Laboratory data

As measured, ThC2 (β, tetragonal, I4/mmm, 6 atoms per cell, 1733 K) is found to have a unit cell volume of 96.99 Å³.
As measured, ThNiSn (F-43m, 12 atoms per cell, diffraction) is found to have a unit cell volume of 279.7 Å³.
As measured, SrO (Fm-3m, 8 atoms per cell) is found to have a unit cell volume of 135.8 Å³.
ErH10C5N3O8 (P212121, 108 atoms per cell, 290 K, diffraction) was studied experimentally, and its unit cell volume equals 1084 Å³.